LaYMo₂Si₂C (space group Cm) by r2SCAN meta-GGA -> cell volume per atom 18.6 Å3/atom
MgCd₅STe₅ (space group P3m1), neutral S on the Te site (site 3 of 5), 36-site supercell by HSE06 hybrid DFT -> calculated maximum bandgap in the neighbourhood of the Fermi energy 1.427 eV, calculated E_LUMO − E_HOMO 1.427 eV
Y3Pt12Ga (space group P4/mmm) by r2SCAN meta-GGA -> lightness in the CIE L*a*b* color space 80, color coordinate a* -2, color parameter b* -7, C* (CIELAB color) 8
PdPt₆B₃ (space group P1) by r2SCAN meta-GGA -> ωp 3.32 eV, vF,rms 3.95 ×10⁵ m/s, product of electrical resistivity ρ and carrier mean free path λ 19.4 ×10⁻¹⁶ Ω m², smallest principal plasma frequency 2.95 eV, max. plasma freq. 3.67 eV, best-axis ρλ 16.9 ×10⁻¹⁶ Ω m²
wurtzite ZnO (space group P63mc) by revPBE -> isotropic modulus of rigidity 41.6 GPa, isotropic Young's modulus 112 GPa, isotropic Poisson's ratio 0.344, elastic stiffness coefficient c11 180 GPa, elastic stiffness coefficient c12 97.3 GPa, elastic stiffness coefficient c13 83.7 GPa [experimental value: shear modulus 47 GPa, Young's modulus 123.6 GPa (single crystal, 298 K), Poisson's ratio 0.348 (ceramic, 298 K, 1.8% porosity), C11 207 GPa (wurtzite, 298 K), C12 121.1 GPa (zincite, single crystal, 298 K), C13 105.1 GPa (single crystal, 300 K)]
FeNi₃Pt (space group P-1) by r2SCAN meta-GGA -> magnetization M 1.13 μ_B/atom
Mg₂Pb₂Se₃Te (space group Cm) by r²SCAN+SOC -> calculated direct band gap 1.043 eV
Sr₂AuIn₆ (space group P-3m1) by r2SCAN meta-GGA (remark: metallic, and in good metals electrons carry most of the heat) -> ratio of bulk to shear moduli (K/G) 2.99, vl 3.05 km s⁻¹, shear-wave speed cs 1.46 km s⁻¹, average sound velocity 1.65 km s⁻¹, Debye temperature θD 164 K, κph,min 0.37 W/mK
ZrTa2N (space group P4/nmm) by PBEsol + spin-orbit coupling -> ħω_ph at 50% of cumulative ρ(77 K) 13 meV
ScIr4ZnGa2 (space group P4/mmm) by r2SCAN meta-GGA -> ε2^inter(0.5 eV) 20, ε2^inter(0.75 eV) 20, ε2^inter(1 eV) 15, ε2^inter(1.25 eV) 17, ε2^inter(1.5 eV) 16, ε2^inter(2 eV) 15
Sc₂S₃ (010) surface (space group Fddd), 10.3 Å thick film by HISS -> calculated direct band gap 2.648 eV [experimental value: bulk Sc2S3 (Fddd): band gap 2.8 eV]
IrSn (space group P-3m1) by BEEF-vdW -> DOS near EF (about ±0.4 eV) 0.423 states/eV per atom
alpha-AuSe (space group C2/m), electrons by r²SCAN + spin-orbit coupling (remark: The undoped crystal's own electrons and holes change the coefficient by 10 μV/K or more up to 10²⁰ per cm³ at 300 K, up to 10²¹ at 600 K and up to 10²¹ at 900 K, and the second set's often at heavier doping and lower temperature too. Those values hang on the overlap, and on giving electrons and holes the same relaxation time. r2SCAN can close a real gap. HSE06 gives these bands no gap) -> Seebeck coefficient α for a doping density of 1e+21/cm³ at 300 K -17 μV K⁻¹
C₁₆H₁₁N₂OP (space group P-1) by r²SCAN+rVV10 -> energy above hull (E_hull) 241 meV per atom, cohesive energy of the solid 5.36 eV atom⁻¹, calculated density 1.50 g/cm³
HfSnO4 (space group Cmmm) by r2SCAN meta-GGA -> calculated band gap Eg 3.05 eV
NaPuTeSe (space group R3m) by r²SCAN+rVV10 -> mean energy of the filled tellurium 5p states measured from the valence band edge -2.13 eV, number of electrons in occupied 4p states per Se atom 4.7, mean energy of the filled selenium 4p states measured from the valence band edge -2.80 eV